Simulation summary

MoBrCl3 (P-1) / r2SCAN+U+rVV10 / calculated smallest direct gap 0.80 eV
trigonal LiAl(SeO$_{3}$)$_{2}$ (P3, No. 143) / HSE06 / calculated smallest direct gap 6.66 eV
tetragonal CaCu$_{2}$Si$_{2}$ (I4/mmm, No. 139) / r2SCAN / volume per atom 16.0 Å³ per atom; vs lab value: volume = 16.32 Å³/atom (diffraction)
singly negative NV centre in zinc-blende SiC with tin on three back sites, a lattice strain of (−2, −2, −2)% and a nuclear spin bath of 3.32% ¹³C and 0.5% ²⁹Si / VASP (PBE) and PyCCE / A$_{iso}$(¹³C, C1) 81.6 MHz / nuclear-spin memory qubits per defect center 0.398 / Ramsey coherence time T$_{2}$* 2.54 µs